Crystal & Space group & Theory & Remark & Result & measured \\
\hline
TaNb$_5$C$_6$ & C2/m & r2SCAN & - & energy above hull 10 meV/atom; cohesive energy 7.80 eV/atom; states at Fermi level 0.33 per eV per atom; unenhanced Sommerfeld coefficient 9.2 mJ/(mol K²); density 8.84 g/cm³; formation energy with spin-orbit coupling -0.646 eV/atom & - \\
CeTiGe & I4/mmm & r2SCAN & - & energy above hull 0.0 meV/atom; cohesive energy 4.90 eV/atom; states at Fermi level 0.45 per eV per atom; unenhanced Sommerfeld coefficient 3.21 mJ/(mol K²); density 6.30 g/cm³ & CeTiGe (P4/nmm): Sommerfeld coefficient 300 mJ/(mol K²) (roughly, below 10 K, from the specific heat) \\
La$_2$Pd$_3$CuSb$_4$ & P$\bar{4}$m2 & r2SCAN & - & energy above hull 20 meV/atom; cohesive energy 4.29 eV/atom; states at Fermi level 0.33 per eV per atom; unenhanced Sommerfeld coefficient 7.8 mJ/(mol K²); density 8.38 g/cm³; formation energy with spin-orbit coupling -0.859 eV/atom & - \\
Ba$_2$SrF$_8$ & C2/m & r2SCAN & - & isochoric heat capacity (50 K) 69 J/(mol K); isochoric heat capacity (100 K) 158 J/(mol K); isochoric heat capacity (200 K) 231 J/(mol K); isochoric heat capacity (298 K) 253 J/(mol K); isochoric heat capacity (600 K) 268 J/(mol K); isochoric heat capacity (1000 K) 273 J/(mol K) & - \\
MnInCrO$_4$ & Imma & r2SCAN+U & - & vibrational entropy (50 K) 6.3 J/(mol K); vibrational entropy (100 K) 27.3 J/(mol K); vibrational entropy (200 K) 79.8 J/(mol K); vibrational entropy (298 K) 128.1 J/(mol K); vibrational entropy (600 K) 233.8 J/(mol K); vibrational entropy (1000 K) 319.2 J/(mol K) & - \\
glassy Fe$_{60}$Co$_{20}$Si$_6$B$_{14}$ (at.%) & - & r2SCAN & a learned potential made the glass & vibrational entropy at 300 K 3.10 k_B per atom; zero-point energy 46.2 meV/atom & - \\
Mo$_3$Mn$_3$C & Fd$\bar{3}$m & r2SCAN & - & energy above hull 11 meV/atom; cohesive energy 4.93 eV/atom; states at Fermi level 0.52 per eV per atom; unenhanced Sommerfeld coefficient 8.61 mJ/(mol K²); density 8.52 g/cm³ & - \\
Ca$_3$Cu$_2$Zn$_2$As$_4$ & P$\bar{3}$m1 & r2SCAN & - & isochoric heat capacity (50 K) 84 J/(mol K); isochoric heat capacity (100 K) 185 J/(mol K); isochoric heat capacity (200 K) 246 J/(mol K); isochoric heat capacity (298 K) 261 J/(mol K); isochoric heat capacity (600 K) 271 J/(mol K); isochoric heat capacity (1000 K) 273 J/(mol K) & - \\